DFT results

## hexagonal CdS
PBEsol on HSE06 bands + spin-orbit coupling results
hole mobility at 300 K (in the basal plane): 25.85 cm²/(V s)
hole mobility at 300 K (along c): 19.55 cm²/(V s)
hole mobility at 300 K (in the strained plane, on average): 25.85 cm²/(V s)
hole mobility at 300 K (normal to the strained plane): 19.55 cm²/(V s)
experimental value: hole mobility = 15 cm²/(V s) (in the basal plane, 295 K, drift mobility, time of flight), hole mobility = 50 cm²/(V s) (wurtzite, 300 K)